First-principles data

Q: What does a hybrid's calculation of manganese's light (HSE06 ΔSCF on r2SCAN+U's structure, scaled to measurement) give for BF5Mg (C2/c)?
A: The emission energy Eem of Mn²⁺ is 2.073 eV.

Q: What does a hybrid's calculation of manganese's light (HSE06 ΔSCF on r2SCAN+U's structure, scaled to measurement) give for Sr5O2(AsO3)(AsO4) (P1) (ion: Mn2+)?
A: The emission energy Eem of Mn²⁺ is 1.91 eV.